We ran PBE+rVV10L on Ta₂Mo₃ (R3̄m) and found that its V/N is 17 Å^3/atom.
We ran PBEsol on Ca₂N (dicalcium nitride) (R3̄m) and found that its DOS within ~0.2 eV of E_F is 0.296 states/eV per atom, its Fermi-surface average of v_F is 4.640 10⁵ m/s, its directionally averaged bare plasma frequency is 2.689 eV, its in-plane Drude plasma frequency is 3.224 eV, its Drude plasma energy ħω_p along the c axis is 0.952 eV and its (ρλ)_avg over directions is 31.54 10⁻¹⁶ Ω m². As measured, Ca2N (R-3m) has a plasma energy of 2.78 eV (Drude-Lorentz fit to reflectivity).
We ran r²SCAN+rVV10 on PbSiTe₃ (Cmc2₁) and found that its lowest optical phonon frequency ω_opt(Γ) is -31 cm⁻¹ and its highest zone-centre phonon wavenumber with the longitudinal-optical (LO) correction is 385 cm⁻¹.
When YZnSbTe (R3m) is calculated with r²SCAN+rVV10, the magnetization M is 0.0 Bohr magnetons per atom.
We ran r²SCAN+rVV10 on BaHf₂Se₄ (P2/m) and found that its magnetization M is 0.0 Bohr magnetons per atom.
When Pb_{Bi} (site 1 of 3) in t-platinum dibismuthide (5.56% Pb) is calculated with r2SCAN, the lattice parameter a is 6.639 Å, the unit-cell parameter c is 6.303 Å, the avg. dopant–NN distance (3 neighbors) is 2.797 Å and the atomic volume change ΔΩ/Ω_0 is -0.323 %.
We ran SCAN on Ni_{Pt} in L12 PtAu₃ (1 in 8) (remark: doubtful) and found that its DOS within ~0.4 eV of E_F is 0.484 states/eV per atom.
We ran PBEsol on kappa-alumina (remark: without LO-TO splitting) and found that its highest phonon wavenumber at q = 0 (without LO–TO splitting) is 891 cm⁻¹. In experiments on Al2O3 (corundum, R-3c), the highest zone-centre phonon is 751 cm⁻¹ (ceramic, Raman backscattering).